DFT results

compound & space group & system & method & remark & result & experiment \\
\hline
Mg$_{3}$LaCa$_{2}$ & P4/mmm, tetragonal & - & r²SCAN & - & energy above hull 21 meV/atom; cohesive energy 2.30 eV/atom; states at Fermi level 0.82 per eV per atom; unenhanced Sommerfeld coefficient 11.58 mJ/(mol K²); density 2.56 g/cm³ & - \\
L11 PtCo & - & - & r²SCAN & - & energy above hull 87 meV/atom; cohesive energy 5.25 eV/atom; states at Fermi level 0.87 per eV per atom; unenhanced Sommerfeld coefficient 4.12 mJ/(mol K²); density 15.75 g/cm³; formation energy with spin-orbit coupling -0.045 eV/atom & PtCo (P4/mmm): formation enthalpy = -25 kJ/mol (thermochemical compilation); PtCo (P4/mmm): density = 15.5 g/cm³ (permanent magnet grade) \\
FeNaO$_{2}$ & Pna2$_{1}$, orthorhombic & - & r2SCAN+U & - & vibrational entropy (50 K) 5.6 J/(mol K); vibrational entropy (100 K) 21.6 J/(mol K); vibrational entropy (200 K) 56.4 J/(mol K); vibrational entropy (298 K) 85.2 J/(mol K); vibrational entropy (600 K) 146.4 J/(mol K); vibrational entropy (1000 K) 195.2 J/(mol K) & standard entropy = 88.3 J/(mol K) (orthorhombic, 298 K) \\
RhSrSi & P4/nmm, tetragonal & - & PBEsol+DMFT & - & electronic heat capacity coefficient γ 3.390 mJ/(mol K²) & - \\
PtPd$_{8}$ & I4/mmm, tetragonal & - & r²SCAN & - & energy above hull 4 meV/atom; cohesive energy 4.28 eV/atom; states at Fermi level 1.44 per eV per atom; unenhanced Sommerfeld coefficient 30.51 mJ/(mol K²); density 12.88 g/cm³; formation energy with spin-orbit coupling -0.011 eV/atom & - \\
CoCrTi$_{2}$ & P4/mmm, tetragonal & - & PBEsol+DMFT & - & electronic heat capacity coefficient γ 10.004 mJ/(mol K²) & - \\
Ta$_{2}$MgO$_{6}$ & Pbcn, orthorhombic & - & r²SCAN & - & vibrational entropy (50 K) 9.0 J/(mol K); vibrational entropy (100 K) 35.1 J/(mol K); vibrational entropy (200 K) 99.9 J/(mol K); vibrational entropy (298 K) 158.4 J/(mol K); vibrational entropy (600 K) 289.8 J/(mol K); vibrational entropy (1000 K) 397.8 J/(mol K) & - \\
CuP$_{4}$Se$_{4}$I & Cmce, orthorhombic & - & r2SCAN+rVV10 & - & isochoric heat capacity (50 K) 85 J/(mol K); isochoric heat capacity (100 K) 142 J/(mol K); isochoric heat capacity (200 K) 202 J/(mol K); isochoric heat capacity (298 K) 224 J/(mol K); isochoric heat capacity (600 K) 243 J/(mol K); isochoric heat capacity (1000 K) 247 J/(mol K) & - \\
Ru2I3Cl3 & Pm & - & r2SCAN+rVV10 & - & energy above hull 17 meV/atom; cohesive energy 3.18 eV/atom; states at Fermi level 0.19 per eV per atom; unenhanced Sommerfeld coefficient 3.60 mJ/(mol K²); density 5.08 g/cm³; formation energy with spin-orbit coupling -0.466 eV/atom & - \\
ZnYCa$_{2}$ & P4mm, tetragonal & - & r²SCAN & - & energy above hull 60 meV/atom; cohesive energy 2.57 eV/atom; states at Fermi level 0.60 per eV per atom; unenhanced Sommerfeld coefficient 5.64 mJ/(mol K²); density 3.07 g/cm³ & - \\
amorphous Sn62In26Zn12 oxide & - & - & r2SCAN+rVV10 & a learned potential made the glass & vibrational entropy at 300 K 2.49 k_B per atom; zero-point energy 65.7 meV/atom & - \\
Zn$_{10}$Fe$_{3}$ & Fmm2, orthorhombic & - & r²SCAN & - & energy above hull 4 meV/atom; cohesive energy 2.23 eV/atom; states at Fermi level 0.32 per eV per atom; unenhanced Sommerfeld coefficient 9.9 mJ/(mol K²); density 7.73 g/cm³ & - \\
Pd$_{2}$Ni$_{2}$TiZr$_{2}$As$_{4}$ & Pm, monoclinic & - & r²SCAN & - & energy above hull 35 meV/atom; cohesive energy 4.93 eV/atom; states at Fermi level 0.17 per eV per atom; unenhanced Sommerfeld coefficient 4.3 mJ/(mol K²); density 7.72 g/cm³ & - \\
NaAgI2 & R-3m & element: Ag & r2SCAN+rVV10, harmonic, at constant volume & - & harmonic heat capacity at 298 K by r2SCAN 98.4 J/(mol K) & - \\
AlMgY$_{2}$ & Fm$\bar{3}$m, cubic & - & r²SCAN & - & energy above hull 0.0 meV/atom; cohesive energy 3.70 eV/atom; states at Fermi level 0.55 per eV per atom; unenhanced Sommerfeld coefficient 5.16 mJ/(mol K²); density 3.80 g/cm³ & - \\
ZnRh$_{2}$Hf & Fm$\bar{3}$m, cubic & - & PBEsol+DMFT & - & electronic heat capacity coefficient γ 2.080 mJ/(mol K²) & - \\